DFT results

Q: What does r2SCAN give for RhPdZn2 in Fm-3m?
A: The energy above hull is 7 meV/atom, the cohesive energy is 3.68 eV/atom, the states at Fermi level is 0.24 per eV per atom, the unenhanced Sommerfeld coefficient is 2.24 mJ/(mol K²) and the density is 10.43 g/cm³.

Task: estimate the r2SCAN result for NdHo3S6 in P21/m, no. 11.
Answer: vibrational entropy (50 K) 35 J/(mol K), vibrational entropy (100 K) 106 J/(mol K), vibrational entropy (200 K) 232 J/(mol K), vibrational entropy (298 K) 321 J/(mol K), vibrational entropy (600 K) 488 J/(mol K) and vibrational entropy (1000 K) 614 J/(mol K)

Task: estimate the r2SCAN+rVV10 result for Y5AsTe4 in I4/mmm, no. 139.
Answer: energy above hull 35 meV/atom, cohesive energy 5.11 eV/atom, states at Fermi level 0.40 per eV per atom, unenhanced Sommerfeld coefficient 9.4 mJ/(mol K²), density 6.09 g/cm³ and formation energy with spin-orbit coupling -1.620 eV/atom

Task: estimate the r2SCAN result for MgCu2-type SrAl2 in Fd-3m, no. 227.
Answer: isochoric heat capacity (50 K) 18.3 J/(mol K), isochoric heat capacity (100 K) 47.1 J/(mol K), isochoric heat capacity (200 K) 66.0 J/(mol K), isochoric heat capacity (298 K) 70.5 J/(mol K), isochoric heat capacity (600 K) 73.8 J/(mol K) and isochoric heat capacity (1000 K) 74.4 J/(mol K)

Task: estimate the PBEsol+DMFT result for Fe2PtB2 in P4/mbm, no. 127 (keeping the Fe2NiB2 lattice).
Answer: electronic heat capacity coefficient γ 20.155 mJ/(mol K²)

Task: estimate the r2SCAN result for Zr8C3Sb2N3 in P-3m1, no. 164.
Answer: energy above hull 101 meV/atom, cohesive energy 6.74 eV/atom, states at Fermi level 0.41 per eV per atom, unenhanced Sommerfeld coefficient 15.4 mJ/(mol K²), density 7.26 g/cm³ and formation energy with spin-orbit coupling -1.253 eV/atom

Q: What does r2SCAN give for PdP4 in P21/c, no. 14?
A: The cohesive energy is 3.78 eV/atom, the states at Fermi level is 0.47 per eV per atom, the unenhanced Sommerfeld coefficient is 5.60 mJ/(mol K²) and the density is 4.50 g/cm³.

Q: What does r2SCAN give for Mg4NiPd in P4/mmm?
A: The energy above hull is 38 meV/atom, the cohesive energy is 2.89 eV/atom, the states at Fermi level is 0.40 per eV per atom, the unenhanced Sommerfeld coefficient is 5.58 mJ/(mol K²) and the density is 4.24 g/cm³.

Task: estimate the r2SCAN+rVV10 result for Ba8ZnN2 in C2/m, no. 12.
Answer: energy above hull 73 meV/atom, cohesive energy 2.96 eV/atom, states at Fermi level 0.34 per eV per atom, unenhanced Sommerfeld coefficient 8.9 mJ/(mol K²) and density 3.44 g/cm³

Q: What does r2SCAN+rVV10 give for amorphous Sn61Zn20Hf19 oxide (remark: a learned potential made the glass)?
A: The vibrational entropy at 300 K is 2.45 k_B per atom and the zero-point energy is 66.8 meV/atom.

Task: estimate the r2SCAN result for Cu2Cd Laves phase in P63/mmc.
Answer: vibrational entropy (50 K) 14.4 J/(mol K), vibrational entropy (100 K) 44.1 J/(mol K), vibrational entropy (200 K) 87.6 J/(mol K), vibrational entropy (298 K) 115.5 J/(mol K), vibrational entropy (600 K) 166.8 J/(mol K) and vibrational entropy (1000 K) 204.9 J/(mol K)

Q: What does r2SCAN give for Zn2Si2AsP3 in C2, no. 5?
A: The isochoric heat capacity (50 K) is 33.6 J/(mol K), the isochoric heat capacity (100 K) is 82.4 J/(mol K), the isochoric heat capacity (200 K) is 144.0 J/(mol K), the isochoric heat capacity (298 K) is 169.6 J/(mol K), the isochoric heat capacity (600 K) is 191.2 J/(mol K) and the isochoric heat capacity (1000 K) is 196.8 J/(mol K).

Q: What does r2SCAN give for Co2FeAl in P4/mmm, no. 123?
A: The vibrational entropy (50 K) is 2.4 J/(mol K), the vibrational entropy (100 K) is 16.8 J/(mol K), the vibrational entropy (200 K) is 57.6 J/(mol K), the vibrational entropy (298 K) is 90.4 J/(mol K), the vibrational entropy (600 K) is 155.2 J/(mol K) and the vibrational entropy (1000 K) is 205.2 J/(mol K).

Task: estimate the PBEsol+DMFT result for Hf2VS3Te3 in P3m1, no. 156.
Answer: electronic heat capacity coefficient γ 58.887 mJ/(mol K²)

Q: What does PBEsol+DMFT give for L10 CoPt in P4/mmm, no. 123?
A: The electronic heat capacity coefficient γ is 45.28 mJ/(mol K²).

Task: estimate the r2SCAN result for BaZnCr2O8 in R-3.
Answer: isochoric heat capacity (50 K) 50 J/(mol K), isochoric heat capacity (100 K) 113 J/(mol K), isochoric heat capacity (200 K) 182 J/(mol K), isochoric heat capacity (298 K) 220 J/(mol K), isochoric heat capacity (600 K) 270 J/(mol K) and isochoric heat capacity (1000 K) 288 J/(mol K)

Task: estimate the r2SCAN result for Rh2CdGa in P4/mmm.
Answer: energy above hull 0.0 meV/atom, cohesive energy 4.21 eV/atom, states at Fermi level 0.32 per eV per atom, unenhanced Sommerfeld coefficient 3.00 mJ/(mol K²) and density 10.84 g/cm³

Q: What does r2SCAN+rVV10 give for Rb3PbCl5 in Pnma, no. 62?
A: The isochoric heat capacity (50 K) is 117.0 J/(mol K), the isochoric heat capacity (100 K) is 181.8 J/(mol K), the isochoric heat capacity (200 K) is 212.4 J/(mol K), the isochoric heat capacity (298 K) is 218.7 J/(mol K), the isochoric heat capacity (600 K) is 223.2 J/(mol K) and the isochoric heat capacity (1000 K) is 224.1 J/(mol K).

Q: What does r2SCAN give for SmNiIn in P-62m, no. 189?
A: The energy above hull is 3 meV/atom, the states at Fermi level is 0.94 per eV per atom, the unenhanced Sommerfeld coefficient is 6.69 mJ/(mol K²) and the density is 8.64 g/cm³.

Q: What does r2SCAN+rVV10 give for Y5Fe2Te2 in Cmcm, no. 63?
A: The energy above hull is 22 meV/atom, the cohesive energy is 4.77 eV/atom, the states at Fermi level is 0.40 per eV per atom, the unenhanced Sommerfeld coefficient is 8.55 mJ/(mol K²), the density is 5.91 g/cm³ and the formation energy with spin-orbit coupling is -0.701 eV/atom.

Task: estimate the r2SCAN result for Zr20Ge13 in P2/m, no. 10.
Answer: energy above hull 12 meV/atom, cohesive energy 5.85 eV/atom, states at Fermi level 0.46 per eV per atom, unenhanced Sommerfeld coefficient 35.6 mJ/(mol K²) and density 7.07 g/cm³

Task: estimate the r2SCAN result for Cu8Ge in I4/mmm.
Answer: energy above hull 10 meV/atom, cohesive energy 3.88 eV/atom, states at Fermi level 0.28 per eV per atom, unenhanced Sommerfeld coefficient 6.03 mJ/(mol K²) and density 9.06 g/cm³

Q: What does PBEsol give for zinc-blende SiGe in F-43m, no. 216?
A: The mean linear thermal expansion coefficient at 300 K is 4.182 10⁻⁶/K, the mean Grüneisen parameter at 300 K is 0.604, the heat capacity at constant pressure at 300 K is 43.18 J/(mol K) and the entropy at 298.15 K is 51.26 J/(mol K).

Task: estimate the r2SCAN result for Ti3V2As3 in P63/mcm, no. 193.
Answer: energy above hull 111 meV/atom, cohesive energy 4.81 eV/atom, states at Fermi level 0.67 per eV per atom, unenhanced Sommerfeld coefficient 12.56 mJ/(mol K²) and density 6.53 g/cm³

Q: What does r2SCAN give for Ti4C2SbSe in P-6m2, no. 187?
A: The energy above hull is 7 meV/atom, the cohesive energy is 5.87 eV/atom, the states at Fermi level is 0.45 per eV per atom, the unenhanced Sommerfeld coefficient is 8.48 mJ/(mol K²), the density is 6.09 g/cm³ and the formation energy with spin-orbit coupling is -0.993 eV/atom.

Q: What does PET-OMAD-S (machine-learned potential) give for BaNbNO2 in P4mm, no. 99?
A: The lowest optical phonon at the zone centre (negative if imaginary) is 129.5 cm⁻¹, the mean linear thermal expansion coefficient at 300 K is 9.580 10⁻⁶/K, the mean Grüneisen parameter at 300 K is 1.205, the heat capacity at constant pressure at 300 K is 102.30 J/(mol K) and the entropy at 298.15 K is 116.50 J/(mol K).

Q: What does r2SCAN give for Co4Si in I4/m?
A: The energy above hull is 84 meV/atom, the cohesive energy is 4.82 eV/atom, the states at Fermi level is 0.68 per eV per atom, the unenhanced Sommerfeld coefficient is 8.00 mJ/(mol K²) and the density is 8.10 g/cm³.

Q: What does PBEsol+DMFT give for NbW7 in P4/mmm, no. 123?
A: The electronic heat capacity coefficient γ is 7.264 mJ/(mol K²).

Q: What does r2SCAN give for MgTa3Ru4 in I4/mmm, no. 139?
A: The energy above hull is 0.0 meV/atom, the cohesive energy is 6.83 eV/atom, the states at Fermi level is 0.43 per eV per atom, the unenhanced Sommerfeld coefficient is 8.16 mJ/(mol K²), the density is 13.15 g/cm³ and the formation energy with spin-orbit coupling is -0.493 eV/atom.

Task: estimate the r2SCAN result for Ta5Ga2C3 in R-3m.
Answer: energy above hull 0.0 meV/atom, cohesive energy 7.44 eV/atom, states at Fermi level 0.20 per eV per atom, unenhanced Sommerfeld coefficient 4.7 mJ/(mol K²), density 13.26 g/cm³ and formation energy with spin-orbit coupling -0.614 eV/atom

Q: What does PBEsol+DMFT give for FeCoSi in P-62m?
A: The electronic heat capacity coefficient γ is 65.04 mJ/(mol K²).

As measured, unstrained PdCoO2 (R-3m) has a Sommerfeld coefficient of 1.28 mJ/(mol K²).
Task: estimate the PBEsol+DMFT result for delafossite PdCoO2 in R-3m, no. 166 (+2.4% biaxial strain parallel to (0001)).
Answer: electronic heat capacity coefficient γ 1.540 mJ/(mol K²)